Calculations on the (100) surface of Ta2W [Fmmm, No. 69] (9.7 Å film) with PBE yield a D(E) averaged from about 0.2 eV below to about 0.2 eV above E_F of 1.189 states/eV per atom.

Calculations on the (110) surface of LuAu2In [Fm-3m] (9.8 Å film) with r2SCAN yield a D(E) averaged from about 0.2 eV below to about 0.2 eV above E_F of 0.507 states/eV per atom.

Calculations on LaCo2B2 [I4/mmm, No. 139] with LDA yield a D(E) averaged from about 0.2 eV below to about 0.2 eV above E_F of 0.429 states/eV per atom.

Calculations on hexagonal diamond Sn [P63/mmc] with PBE (remark: doubtful) yield a D(E) averaged from about 0.2 eV below to about 0.2 eV above E_F of 0.050 states/eV per atom.

Calculations on a sheet of NbWS4 [Cm, No. 8] (2 layers) with optB86b-vdW yield a D(E) averaged from about 0.2 eV below to about 0.2 eV above E_F of 0.466 states/eV per atom.

With PBEsol, we obtain for fluorite-type lanthanum dihydride a D(E) averaged from about 0.2 eV below to about 0.2 eV above E_F of 0.318 states/eV per atom, a Fermi-surface average of v_F of 5.074 10⁵ m/s, a direction-averaged Drude plasma frequency of 3.937 eV and a (ρλ)_avg over directions of 16.79 10⁻¹⁶ Ω m². As measured, LaH2 (Fm-3m) has a plasma energy of 3.88 eV (film, ellipsometry).

With PW91, we obtain for Ni3Sn2S2 [R-3m, No. 166] (on the lattice of Rh3Sn2S2) a D(E) averaged from about 0.2 eV below to about 0.2 eV above E_F of 0.526 states/eV per atom.

With BLYP, we obtain for D022 NbPd3 [I4/mmm, No. 139] (+2.4% shear strain between [001] and [110]) a D(E) averaged from about 0.2 eV below to about 0.2 eV above E_F of 0.500 states/eV per atom and a Fermi-surface average of v_F of 4.546 10⁵ m/s.

With r2SCAN, we obtain for Nb2VCN2 [P-6m2] a D(E) averaged from about 0.2 eV below to about 0.2 eV above E_F of 0.407 states/eV per atom, a direction-averaged Drude plasma frequency of 3.742 eV, a ħω_p,ab of 4.445 eV, an intraband plasma energy for polarisation parallel to the c axis of 1.581 eV, a (ρλ)_avg over directions of 15.00 10⁻¹⁶ Ω m² and a (ρλ)_ab of 10.73 10⁻¹⁶ Ω m².

With PBEsol, we obtain for hexagonal close-packed yttrium (+1.5% biaxial strain in the (0001) plane) a D(E) averaged from about 0.2 eV below to about 0.2 eV above E_F of 1.896 states/eV per atom, a Fermi-surface average of v_F of 2.722 10⁵ m/s, a direction-averaged Drude plasma frequency of 4.134 eV, a ħω_p,ab of 3.446 eV, an intraband plasma energy for polarisation parallel to the c axis of 5.247 eV and a (ρλ)_avg over directions of 10.12 10⁻¹⁶ Ω m².

Calculations on rock-salt hafnium nitride (+3% biaxial strain in the (001) plane, other dimensions held) with PBEsol yield a D(E) averaged from about 0.2 eV below to about 0.2 eV above E_F of 0.318 states/eV per atom, a Fermi-surface average of v_F of 10.38 10⁵ m/s, a direction-averaged Drude plasma frequency of 8.877 eV, a ħω_p,ab of 8.786 eV, an intraband plasma energy for polarisation parallel to the c axis of 9.056 eV and a (ρλ)_avg over directions of 6.835 10⁻¹⁶ Ω m². In experiments on HfN (Fm-3m), the plasma energy is 8.01 eV (film, 295 K, Drude-Lorentz fit to published optical spectra) and the plasma energy is 7.3 eV (film, 295 K, Drude-Lorentz fit to published optical spectra).

With AM05, we obtain for VZrC2 [P-6m2, No. 187] (on the lattice of VTaC2) a D(E) averaged from about 0.2 eV below to about 0.2 eV above E_F of 0.299 states/eV per atom and a Fermi-surface average of v_F of 4.580 10⁵ m/s.

With LDA (VWN), we obtain for a sheet of SnSeTe a D(E) averaged from about 0.2 eV below to about 0.2 eV above E_F of 0.434 states/eV per atom.

Calculations on Ni2B [I4/mcm] with LDA yield a D(E) averaged from about 0.2 eV below to about 0.2 eV above E_F of 0.629 states/eV per atom.

With PBEsol, we obtain for Heusler NbRu2Al (at 12 GPa) a D(E) averaged from about 0.2 eV below to about 0.2 eV above E_F of 0.092 states/eV per atom, a Hill shear modulus of 142.1 GPa, an isotropic Young's modulus in the Voigt–Reuss–Hill (VRH) scheme of 368.6 GPa, a C11 of 501.6 GPa, a C12 of 202.5 GPa and a C44 of 137.4 GPa.

With optB88-vdW, we obtain for Pd2CuAu [P3m1] a D(E) averaged from about 0.2 eV below to about 0.2 eV above E_F of 0.762 states/eV per atom and a Fermi-surface average of v_F of 4.118 10⁵ m/s.

Calculations on Ga3Pt [Pm-3n, No. 223] with PBEsol yield a D(E) averaged from about 0.2 eV below to about 0.2 eV above E_F of 0.393 states/eV per atom.

Calculations on Hf2ZrC3 [P-3m1] (on the lattice of Hf2TiC3) with PBEsol yield a D(E) averaged from about 0.2 eV below to about 0.2 eV above E_F of 0.138 states/eV per atom, a direction-averaged Drude plasma frequency of 3.477 eV, a ħω_p,ab of 3.449 eV, an intraband plasma energy for polarisation parallel to the c axis of 3.533 eV, a (ρλ)_avg over directions of 27.94 10⁻¹⁶ Ω m² and a (ρλ)_ab of 28.79 10⁻¹⁶ Ω m².

With PBE, we obtain for TaVN2 [P-6m2, No. 187] a D(E) averaged from about 0.2 eV below to about 0.2 eV above E_F of 0.088 states/eV per atom.

With PBE, we obtain for NiPdAl2 [P2_1/m, No. 11] a D(E) averaged from about 0.2 eV below to about 0.2 eV above E_F of 0.329 states/eV per atom.

With PBEsol, we obtain for Zr2HfC3 [P-3m1, No. 164] a D(E) averaged from about 0.2 eV below to about 0.2 eV above E_F of 0.148 states/eV per atom, a direction-averaged Drude plasma frequency of 3.270 eV, an intraband plasma energy for polarisation parallel to the c axis of 3.312 eV, a (ρλ)_avg over directions of 30.59 10⁻¹⁶ Ω m², a (ρλ)_ab of 31.07 10⁻¹⁶ Ω m² and a ρλ along the c-axis of 29.66 10⁻¹⁶ Ω m².

With revTPSS, we obtain for Li2AgIn [F-43m, No. 216] a D(E) averaged from about 0.2 eV below to about 0.2 eV above E_F of 0.315 states/eV per atom and a Fermi-surface average of v_F of 10.50 10⁵ m/s.

Calculations on rock-salt yttrium monosulfide (at 1.5 GPa) with LDA (VWN) yield a D(E) averaged from about 0.2 eV below to about 0.2 eV above E_F of 0.431 states/eV per atom and a Fermi-surface average of v_F of 9.147 10⁵ m/s.

Calculations on TaHf2N3 [P-6m2, No. 187] (on the lattice of TaNb2N3) with LDA yield a D(E) averaged from about 0.2 eV below to about 0.2 eV above E_F of 0.510 states/eV per atom.

With PBE, we obtain for L12 NbIr3 a D(E) averaged from about 0.2 eV below to about 0.2 eV above E_F of 0.401 states/eV per atom, a Fermi-surface average of v_F of 5.972 10⁵ m/s, a Hill shear modulus of 205.0 GPa, an isotropic Young's modulus in the Voigt–Reuss–Hill (VRH) scheme of 505.6 GPa, a C11 of 521.5 GPa and a C12 of 213.3 GPa.

With PBE, we obtain for hexagonal niobium diboride (+2% biaxial strain in the (11-20) plane) a D(E) averaged from about 0.2 eV below to about 0.2 eV above E_F of 0.377 states/eV per atom, a Fermi-surface average of v_F of 7.581 10⁵ m/s, a direction-averaged Drude plasma frequency of 8.114 eV, a (ρλ)_avg over directions of 6.201 10⁻¹⁶ Ω m², an energy difference ΔE with respect to the unstrained lattice of 13.57 meV/atom and an average in-plane normal stress (+ tensile, − compressive) of 11.31 GPa.

With LDA, we obtain for rock-salt zirconium carbide a D(E) averaged from about 0.2 eV below to about 0.2 eV above E_F of 0.151 states/eV per atom and a Fermi-surface average of v_F of 5.613 10⁵ m/s.

Calculations on Lu [P63/mmc] with r2SCAN yield a D(E) averaged from about 0.2 eV below to about 0.2 eV above E_F of 1.644 states/eV per atom, a Fermi-surface average of v_F of 3.080 10⁵ m/s, a direction-averaged Drude plasma frequency of 4.114 eV, a ħω_p,ab of 3.410 eV, an intraband plasma energy for polarisation parallel to the c axis of 5.246 eV and a (ρλ)_avg over directions of 10.04 10⁻¹⁶ Ω m².

Calculations on B2 AuZn [Pm-3m] with PBE yield a D(E) averaged from about 0.2 eV below to about 0.2 eV above E_F of 0.236 states/eV per atom, a Fermi-surface average of v_F of 15.44 10⁵ m/s, a direction-averaged Drude plasma frequency of 9.449 eV and a (ρλ)_avg over directions of 8.415 10⁻¹⁶ Ω m².

With LDA, we obtain for C54 TiSi2 [Fddd] a D(E) averaged from about 0.2 eV below to about 0.2 eV above E_F of 0.362 states/eV per atom.

With PBE+SOC, we obtain for rhombohedral Sb [R-3m] (remark: doubtful) a D(E) averaged from about 0.2 eV below to about 0.2 eV above E_F of 0.057 states/eV per atom.

With PBE, we obtain for LaI [P63/mmc] a D(E) averaged from about 0.2 eV below to about 0.2 eV above E_F of 0.523 states/eV per atom and a Fermi-surface average of v_F of 3.603 10⁵ m/s.